Reported measurements

Task: give the experimental result for NiH4I2O8 (Pbca, Z = 4, diffraction).
Answer: volume of the unit cell 735.5 Å³

Q: What volume of the unit cell has been measured for TiTeAs (Immm, Z = 4, 153 K, diffraction)?
A: 240 Å³.

Q: What volume of the unit cell has been measured for Rb2KMnF6 (tetragonal distorted elpasolite, I4/mmm, 20 atoms per cell)?
A: 341 Å³.

Q: What volume of the unit cell has been measured for YCo4B (P6/mmm, 12 atoms per cell)?
A: 150 Å³.

Q: What volume of the unit cell has been measured for LiIr (hexagonal, isostructural to LiRh (P-6m2), P-6m2, 2 atoms per cell, powder XRD)?
A: 26.75 Å³.

Q: What volume of the unit cell has been measured for Ni3V2O8 (Cmce, Z = 4)?
A: 558.6 Å³.

Task: give the experimental result for CeClO (P4/nmm, 6 atoms per cell, diffraction).
Answer: volume of the unit cell 114.5 Å³

Q: What volume of the unit cell has been measured for NdTe (NaCl type, Fm-3m, Z = 4)?
A: 247.9 Å³.

Q: What volume of the unit cell has been measured for RbLuO2 (R-3m, hexagonal axes, Z = 3, diffraction)?
A: 191.7 Å³.

Q: What volume of the unit cell has been measured for TaSi2 (CrSi2 type, P6222, 9 atoms per cell)?
A: 129.1 Å³.

Q: What volume of the unit cell has been measured for SnTe (Fm-3m, 8 atoms per cell)?
A: 253.4 Å³.

Q: What volume of the unit cell has been measured for Sb2Tl7 (cubic, Im-3m, 54 atoms per cell)?
A: 1557 Å³.